Computed values

When Al2Pt3ZnZr3 in Amm2, orthorhombic is calculated with r²SCAN, the unscreened plasma energy of the conduction electrons is 3.46 eV, the unscreened plasma energy (minimum over polarisation directions) is 1.38 eV, the lowest volume plasmon energy Ep is 16.67 eV, the absorptance averaged over the solar spectrum in the opaque limit is 44 %, the visible light transmittance of a 10 nm film is 18 % and the hyperbolic bandwidth is 0.19 eV. We ran r²SCAN on Cu8Ga4Mn2TiZr in I4/mmm, tetragonal and found that its theoretical density is 7.909 g/cm³, its average nearest-neighbor distance is 2.570 angstrom, its length of lattice vector a is 5.989 angstrom, its unit-cell parameter c is 12.13 angstrom and its average Zr-site bond length (14 nearest neighbors) is 2.826 angstrom. We ran r²SCAN with HSE06 band edges on the point defect V(Y) in N3WY in C2/c, monoclinic (site 4e, (x, y, z) = (0, 0.71, 0.25), μ limit with the lowest defect E_form) (remark: further charges may be stable) and found that its formation energy with the Fermi level at midgap is 6.22 eV. Experimentally, Mg3P2 (Ia-3) has a density of 2.055 g/cm³. When anti-bixbyite Mg3P2 is calculated with r²SCAN, the energy above the convex hull is 0.0 meV/atom, the E_coh is 3.20 eV/atom and the theoretical density is 2.07 g/cm³. As measured, unstrained KZn2BO3Cl2 (R32) has a = 4.962, c = 26.386 Å (293 K, X-ray diffraction). When KZn2BO3Cl2 in R32 (+0.75% biaxial strain in the (0001) plane) is calculated with HSE, the length of lattice vector a is 4.994 angstrom, the unit-cell parameter c is 26.60 angstrom, the theoretical density is 2.598 g/cm³, the average nearest-neighbor distance is 1.910 angstrom, the shortest K–neighbor distance in the first coordination shell is 3.226 angstrom and the largest K–ligand distance in the first coordination shell is 3.226 angstrom. When Cm2(CN2)3 in C2/m, monoclinic is calculated with r²SCAN, the energy above the convex hull is 0.0 meV/atom, the E_coh is 6.20 eV/atom, the theoretical density is 6.75 g/cm³, the total magnetic moment is 0.00 μB per formula unit and the formation energy with SOC is -0.811 eV/atom. When Dy3Pt2Ga9 in Immm is calculated with r²SCAN, the average interband contribution to Im(ε) in the 800–2500 nm range is 30. We ran GGA-PBEsol on Nb5P3 in I4/mcm, tetragonal and found that its V/N is 14.9 A^3/atom. When an isolated sheet of Br6Ge2Pb in C2/m, monoclinic (2-layer slab) is calculated with HISS, the surface ionization energy is 7.49 eV. We ran Stillinger-Weber (force field) on Cd7STe6 in R3m, rhombohedral (ε_biax = +1% in the (0001) plane, all other strains zero) and found that its strain energy Es is 2.141 meV/atom and its average in-plane normal stress (+ tensile, − compressive) is 1.043 GPa. We ran r²SCAN on YSc3Se6 in P21/m and found that its E_f is -1.99 eV/atom. When Y2CuZn3 in Pmm2 is calculated with r²SCAN, the Re(ε) at 633 nm is -9.9 and the optical dielectric constant (imaginary part, 633 nm) is 9.8. We ran r²SCAN on BGaH3NaO10P2 in C2/c, monoclinic and found that its V/N is 9.5 A^3/atom. We ran r²SCAN+rVV10 on Ce2NaTe4Tl in P2/m, monoclinic and found that its DOS effective mass md* of the conduction band is 12 m0, its effective density of states at the conduction band edge at 300 K is 9.9e+20 cm^-3, its gap to the next-higher conduction band in the same spin channel is 0.00 eV, its separation between Ec↑ and Ec↓ is 0.35 eV, its valence band DOS mass is 17 m0 and its 300 K effective density of valence-band states NV is 1.8e+21 cm^-3. We ran r²SCAN on primitive-mixed CuAu Cu2S4SnZn (calculated at 300 K) and found that its upper cut-off frequency enclosing 50% of the integrated spectral thermal conductivity κ(ω) is 40 cm⁻¹ and its upper cut-off frequency enclosing 90% of the integrated spectral thermal conductivity κ(ω) is 84 cm⁻¹. We ran r²SCAN on Ga2Mg3Rh2 in R-3m, rhombohedral and found that its L* is 77, its a* value is 0.00, its CIE b* is 5 and its CIE 1976 a,b chroma is 5. When Al8As4GaInP6 in Pm, monoclinic (+0.75% biaxial strain parallel to (001)) is calculated with GLLB-SC, the reciprocal of the direction-averaged inverse hole effective mass is 0.320 m0. We ran r²SCAN+rVV10 on OsSiTe in P21/c, monoclinic and found that its theoretical density is 9.89 g/cm³, its E_coh is 5.36 eV/atom and its electronic DOS g(EF) is 0.593 per eV per atom. We ran r²SCAN+rVV10 on Ag3MgCl8 in C2/m and found that its g(EF) is 0.38 per eV per atom. When Li2Na2Se4Ti in I-42m, tetragonal is calculated with HSE, the calculated minimum direct band gap is 3.41 eV and the calculated Eg^SOC is 3.13 eV. When Ga8GeO4Si3 in C2, monoclinic (+3% biaxial strain parallel to (100)) is calculated with r²SCAN, the V/N is 17.4 A^3/atom. When Cu8F32K5Tb in P422, tetragonal is calculated with r²SCAN, the r2SCAN electronic dielectric constant is 2.34. When AuRh5Zn6 in Immm, orthorhombic is calculated with r²SCAN, the mean Bader effective charge QB of Rh is -0.48 e, the mean Bader effective charge QB of Au is -0.56 e and the mean Bader effective charge QB of Zn is 0.49 e. We ran r²SCAN with HSE06 band edges on the point defect B(Sn) in CaSnSr in Pnma, orthorhombic and found that its charge-state transition level (0/1-) referenced to the VBM is 0.45 eV and its charge-state transition level (0/1-) under the CBM is 0.23 eV. We ran r²SCAN on B6Ti5 in Cmmm, orthorhombic and found that its mean linear CTE at 300 K is 5.8 ppm/°C, its average linear CTE (300–1000 K) is 7.6 ppm/°C, its direction-averaged linear thermal expansivity at 300 K from a full quasi-harmonic calculation is 5.9 ppm/°C, its thermal expansivity due to electrons is 0.1 ppm/°C, its Grüneisen parameter γ at 300 K is 1.34 and its thermal pressure coefficient at 300 K is 3.8 MPa/K. When Ba2YPuS6 in P21/c is calculated with r²SCAN+rVV10, the per-atom electron population of the occupied Ba(5p) states is 6.0, the occupied Ba 5p band centre relative to the VBM is -11.67 eV, the per-atom electron population of the occupied Y(4d) states is 1.9, the per-atom electron population of the occupied Pu(6d) states is 2.7, the per-atom electron population of the occupied Pu(5f) states is 5.0 and the occupied Pu 5f band centre relative to the VBM is -1.28 eV. We ran PET-OMat-S (machine-learned potential) on WCoPt in Imm2 (+1% uniaxial strain along [010]) and found that its lowest optical phonon frequency at Γ (imaginary shown as negative) is 110.8 cm⁻¹. We ran r²SCAN+rVV10 on Al2Se4Sr in Cccm, orthorhombic (calculated at 600 K) and found that its median free path ℓ of the phonons that carry heat is 9.3 nm, its median group velocity vg of the heat carriers is 2.0 km s⁻¹ and its τ_median of heat-conducting phonons is 4.5 ps. We ran r²SCAN on Sc3S4 in C2/m and found that its g(EF) is 0.30 per eV per atom. When Cs2F6K3Li in C2, monoclinic is calculated with LDA, the calculated min. direct gap is 5.465 eV. We ran r²SCAN+rVV10 on BrClInTl in R3m, rhombohedral and found that its energy above the convex hull is 83 meV/atom, its E_coh is 2.85 eV/atom, its theoretical density is 5.43 g/cm³ and its formation energy with SOC is -0.859 eV/atom. We ran r²SCAN on TlLa2NbMo2O12 in P-1 and found that its G-modulus is 22 GPa and its modulus of elasticity is 59 GPa.